Cs2PbS2O8 (space group R-3m, No. 166) was studied in MACE-MPA-0 (machine-learned potential), where its cell volume per atom equals 17.8 Å³ per atom.
Y2Co2Sn (space group C2/c) was studied in DFT-r2SCAN, where its Fermi-level DOS including spin-orbit effects equals 0.45 per eV per atom.
SrCaGeO4 (space group Cmcm, No. 63) was studied in PBEsol0 (remark: doubtful: it includes the strain energy of another functional's geometry), where its formation energy referenced to the I4/mmm phases of Ca2GeO4 and Sr2GeO4 equals 14.05 meV atom⁻¹.
Cs3Y2I9 (space group P-3m1, No. 164) was studied in PBEsol ΔSCF, scaled to measurement, where its predicted lowest Ce³⁺ 4f → 5d excitation energy equals 3.33 eV.
Within DFT-r2SCAN, Y3Ru (space group Pnma) is found to have a theoretical bandgap of 0.00 eV.
HoCuS2 (space group Pnma, No. 62) was studied in DFT-r2SCAN, where its mean Ho Bader volume equals 15.1 Å3, its mean Cu Bader volume equals 13.3 Å3 and its mean S Bader volume equals 26.6 Å3.
Sr3Ga2N4 (space group Pnna) was studied in DFT-HSE06, where its theoretical bandgap equals 2.76 eV.
Within rMS-RPBEl, WZnAl2 (space group I-4m2, No. 119) (pressurized to 15 GPa) is found to have a mean density of states in a window of roughly ±0.2 eV centred on EF of 0.121 states/eV per atom.
Within DFT-r2SCAN, Lu4Hf3O12 (space group P-1) is found to have a frequency of the highest phonon mode of 756 1/cm, an average phonon frequency ⟨ω⟩ of 335 1/cm, a TD derived from the average phonon frequency of 643 K, a widest phononic band gap of 23 1/cm, a zero-point energy correction of 62.3 meV atom⁻¹ and a specific isochoric heat capacity cv at T = 298 K of 0.260 J g⁻¹ K⁻¹.
Within DFT-r2SCAN, Gd2Pt5Si2 (space group P4/mmm) is found to have a mean density of states in a window of roughly ±0.2 eV centred on EF of 0.369 states/eV per atom, a degree of spin polarisation around EF of -4.25 %, an arithmetic mean of the Voigt and Reuss shear moduli of 52.59 GPa, a VRH-averaged elastic modulus E of 142.4 GPa, an elastic stiffness coefficient c11 of 214.1 GPa and an elastic stiffness coefficient c12 of 108.4 GPa.
Within DFT-r2SCAN, Ca2AlO3F (space group P4/nmm) is found to have a theoretical bandgap of 4.45 eV.
A two-dimensional crystal of GaBNP (space group C2/m, No. 12) (1 layer thick) was studied in rVV10, where its formation enthalpy equals -0.23 eV atom⁻¹.